First-principles data

Within DFT-r2SCAN, Cs2ZnSb4O8 (P-4) is found to have a magnetic moment of 0.00 μB/atom.
When Cs2AgBiCl6 (Fm-3m) is measured, the band gap is 2.77 eV (double perovskite). Within HSE06@PBE, elpasolite caesium silver bismuth chloride is found to have a calculated band gap of 2.87 eV.
C14 Laves phase ThMn2 (P63/mmc) was studied in DFT-r2SCAN, where its calculated density equals 9.25 g/cc, its signed distance to the hull of all other phases (positive above) equals 8 meV per atom, its cohesion energy equals 4.15 eV/atom and its DOS at the Fermi level equals 0.90 per eV per atom.
orthorhombic silver zirconium telluride AgZrTe$_{5}$ (No. 63) was studied in r²SCAN+rVV10, where its ΔH$_{f}$ equals -0.44 eV/atom.
orthorhombic titanium molybdenum boride TiMoB (No. 63) was studied in DFT-r2SCAN, where its magnetic moment equals 0.00 μB/atom.
In the lab, unstrained Mg (P63/mmc) shows an electron–phonon coupling constant of 0.35 (empirical, from tunnelling, Tc and specific heat). Within DFT-PBEsol, alpha-magnesium metal (ε$_{biax}$ = +4.5% in the (10$\bar{1}$0) plane, all other strains zero) is found to have a lowest q = 0 optical phonon frequency ν$_{opt}$ (minus sign if imaginary) of 105.8 cm^-1, an electron-phonon coupling parameter of 0.312 and an electron mean free path λ (300 K) of 21.19 nm.
Within DFT-PBE, orthorhombic barium gold aluminum germanide Ba$_{2}$AuAlGe$_{2}$ (No. 44) is found to have a calculated density of 6.16 g/cc, a signed distance to the hull of all other phases (positive above) of 24 meV per atom, a cohesion energy of 3.54 eV/atom and a DOS at the Fermi level of 0.60 per eV per atom.
tetragonal InGe$_{3}$Si$_{6}$ (No. 119) was studied in PBEsol, quasi-harmonic to first order, where its average linear thermal expansion coefficient at 300 K (PBEsol) equals 2.9 ×10⁻⁶ K⁻¹, its DFT-PBEsol average linear TEC in the range 300–1000 K equals 3.8 ×10⁻⁶ K⁻¹ and its average Grüneisen parameter at 300 K (PBEsol) equals 0.41.
In experiments on TlMo3Te3 (P63/m), the volume is 25.20 Å³/atom (diffraction). hexagonal thallium molybdenum telluride TlMo$_{3}$Te$_{3}$ (No. 176) was studied in r²SCAN+rVV10, where its cell volume per atom equals 25.8 Å^3/atom.
Within r²SCAN+U, triclinic yttrium chromium vanadium oxide YCrVO$_{7}$ (No. 1) is found to have a calculated density of 3.06 g/cc and a signed distance to the hull of all other phases (positive above) of 62 meV per atom.
Within PBE+D3(BJ), B2 MgLi (remark: doubtful) is found to have a mean Fermi velocity ⟨v$_{F}$⟩ of 9.044 10⁵ m/s.
In experiments on Ba3Ho4O9 (R3), the volume is 16.86 Å³/atom (diffraction). Within DFT-r2SCAN, rhombohedral barium holmium oxide Ba$_{3}$Ho$_{4}$O$_{9}$ (No. 155) is found to have a cell volume per atom of 16.8 Å^3/atom.
Within PET-OMAD-S (machine-learned potential), orthorhombic tungsten zirconium titanium nitride WZrTi$_{2}$N$_{2}$ (No. 38) is found to have a G$_{H}$ of 125.7 GPa, a Hill-averaged Young's modulus of 317.3 GPa, a ν$_{H}$ of 0.262, a longitudinal wave speed c$_{L}$ in a polycrystal of 6.730 km/s, a shear sound speed (polycrystalline) of 3.822 km/s and a Debye temperature from elastic constants of 540.5 K.
Within DFT-r2SCAN, orthorhombic lanthanum manganese iron germanide LaMnFeGe$_{2}$ (No. 67) is found to have a calculated density of 6.90 g/cc, a signed distance to the hull of all other phases (positive above) of 32 meV per atom, a cohesion energy of 4.45 eV/atom and a DOS at the Fermi level of 0.63 per eV per atom.
Within DFT-r2SCAN, tetragonal LiGeBO$_{4}$ (No. 82) is found to have a calculated density of 3.66 g/cc and a signed distance to the hull of all other phases (positive above) of -17 meV per atom.
Within DFT-r2SCAN, trigonal magnesium vanadium oxide Mg$_{2}$VO$_{3}$ (No. 164) is found to have a calculated density of 4.30 g/cc, a signed distance to the hull of all other phases (positive above) of 18 meV per atom and a cohesion energy of 5.48 eV/atom.
Within DFT-PBEsol, rhombohedral tantalum niobium molybdenum carbide TaNbMoC$_{2}$ (No. 160) is found to have a D(E) averaged from about 0.2 eV below to about 0.2 eV above E$_{F}$ of 0.511 states/eV per atom, a G$_{H}$ of 149.6 GPa, a Hill-averaged Young's modulus of 382.9 GPa, an elastic stiffness c11 of 502.9 GPa, an elastic stiffness c12 of 146.1 GPa and an elastic stiffness c13 of 208.3 GPa.
Within r²SCAN+rVV10, orthorhombic hafnium tantalum lead telluride HfTaPb$_{5}$Te (No. 59) is found to have a signed spin polarisation of the current (majority +, minority −) of 0.0 %, a root-mean-square band velocity at E$_{F}$ of 7.43 10⁵ m/s, a lowest Drude plasma frequency in any crystal direction of 1.22 eV, a ρλ product of 17.8 10⁻¹⁶ Ω m², a best-axis resistivity scaling figure of merit ρ$_{0}$ × λ of 12.1 10⁻¹⁶ Ω m² and a ρλ along the worst axis of 213.0 10⁻¹⁶ Ω m².
Experimentally, Ca2ZnN2 (I4/mmm) has a band gap of 1.6 eV (crystalline Ca2ZnN2, powder). Within HSE06@PBE, tetragonal calcium zinc nitride Ca$_{2}$ZnN$_{2}$ (No. 139) is found to have a calculated band gap of 1.81 eV.
cubic hafnium platinum silicide HfPtSi (No. 216) was studied in PET-OMat-S (machine-learned potential), where its ΔH$_{f}$ equals -1.02 eV/atom.
Within r²SCAN+rVV10, orthorhombic VOCl$_{2}$ (vanadium(IV) oxychloride) (No. 44) is found to have an exfoliation energy (E$_{exf}$) of 14.6 meV/Å².
Within r²SCAN+U+rVV10, MnFeO(PO4) (C2/c) is found to have a calculated density of 4.05 g/cc.
Within r²SCAN+rVV10, averaged at 300 K, trigonal Ga$_{2}$GeS$_{4}$ (No. 164) is found to have a ⟨m$_{h}$*⟩ of 1.37 m_e.
tetragonal hafnium niobium carbide HfNbC$_{2}$ (No. 123) was studied in DFT (LDA) (remark: doubtful), where its D(E) averaged from about 0.4 eV below to about 0.4 eV above E$_{F}$ equals 0.294 states/eV per atom and its formation energy referenced to the Fm$\bar{3}$m phases of HfC and NbC equals 3.022 meV per atom.
cubic cesium sodium aluminum fluoride Cs$_{2}$NaAlF$_{6}$ (No. 225) was studied in DFT-r2SCAN, where its compression modulus equals 44 GPa.
Within DFT-r2SCAN, orthorhombic cesium mercury nickel sulfide Cs$_{2}$HgNi$_{2}$S$_{4}$ (No. 69) is found to have a calculated density of 4.81 g/cc, a signed distance to the hull of all other phases (positive above) of 140 meV per atom and a cohesion energy of 3.25 eV/atom.
In the lab, TiAl2 (Cmmm) shows a volume of 16.09 Å³/atom (diffraction). Within DFT (LDA), TiAl2 (P-3m1) is found to have a cell volume per atom of 15.7 Å^3/atom.
In experiments on GeAs (tetragonal high-pressure phase (distorted NaCl), quenched, I4mm), the density is 6.1 g/cm³ (X-ray density). Within r²SCAN+D4, monoclinic GeAs (germanium monoarsenide) (No. 8) is found to have a calculated density of 5.04 g/cc, a signed distance to the hull of all other phases (positive above) of 102 meV per atom and a DOS at the Fermi level of 0.26 per eV per atom.
Within PBE+D3(BJ), a freestanding sheet of monoclinic tin platinum selenide SnPtSe$_{4}$ (No. 12) (1-layer) is found to have a ΔH$_{f}$ of -0.26 eV/atom.
Within WC, NaPb3 (Pm-3m) is found to have a D(E) averaged from about 0.2 eV below to about 0.2 eV above E$_{F}$ of 0.505 states/eV per atom.
orthorhombic cerium cobalt phosphide Ce$_{3}$Co$_{8}$P$_{6}$ (No. 38) was studied in DFT-r2SCAN, where its calculated density equals 7.56 g/cc, its signed distance to the hull of all other phases (positive above) equals 46 meV per atom, its cohesion energy equals 4.98 eV/atom and its DOS at the Fermi level equals 0.53 per eV per atom.
Within DFT-r2SCAN, CsGaOCl2 (Pbcm) (temperature: 300) is found to have a r2SCAN Boltzmann-transport lattice thermal conductivity κ$_{l}$ along the best-conducting direction at 300 K of 1.50 W/(m K), a lowest principal lattice thermal conductivity at 300 K from the phonon Boltzmann equation with r2SCAN force constants of 0.49 W/(m K), a ratio of largest to smallest principal lattice thermal conductivity at 300 K from the phonon Boltzmann equation at the r²SCAN level of 3.06, a κ$_{L}$ (avg., isotopically pure, 300 K, r2SCAN-BTE) of 0.85 W/(m K), a ⟨Γ/ω⟩ (phonon BTE, r2SCAN, 300 K) of 4.5 % and a r2SCAN BTE coherent share of κ$_{lat}$ at 300 K of 16 %.